Simulation summary

La4Se7S (P1) by GW (G₀W₀@r²SCAN) -> computed energy gap 0.8 eV
BaRhO6Br (No. 149) by LDA -> computed energy gap 0.6 eV
Ta3Nb4Mo4 (No. 12) by r2SCAN -> computed energy gap 0.0 eV
CdI2-type NiTe2 by HSEsol+SOC -> computed energy gap 0.0 eV; vs expt.: band gap 0 eV (a metal, no gap)
Mg3GeN3 (No. 148) by M11 -> computed energy gap 7.2 eV
CaY2ZrN4 (No. 10) by HSE06 -> computed energy gap 0.4 eV
CsTlSiS3 (No. 2) by r²SCAN+rVV10 -> computed energy gap 2.8 eV
monoclinic HfO2 (P21/c), +3% uniaxial strain along [001] by HSE12 -> computed energy gap 6.2 eV; vs expt.: unstrained HfO2 (monoclinic, P21/c): band gap 5.8 eV
Sn2PtS4Se2 (No. 12) by evGW@r²SCAN -> computed energy gap 1.5 eV
SeO2 (P42/mbc), -3.6% uniaxial strain along [100], other dimensions held by LDA -> computed energy gap 3.2 eV
HgGa2S2Se2 (No. 1) by PBEsol+D3 -> computed energy gap 1.2 eV
CdSe (P42/mnm), +1.2% shear strain between [110] and [001] by PBEsol -> computed energy gap 0.6 eV; vs expt.: unstrained CdSe (hexagonal, P63mc): band gap 1.75 eV (293 K)
Ti2Cd (No. 139) by mBEEF -> computed energy gap 0.0 eV
ordered RaTe0.75Se0.25 (No. 65) by HSE06 -> computed energy gap 2.6 eV
Ag3LaGa2O6 (C2/m) by r2SCAN -> computed energy gap 1.4 eV
Lu15MgTi7SbO40 (No. 1) by r²SCANh -> computed energy gap 4.0 eV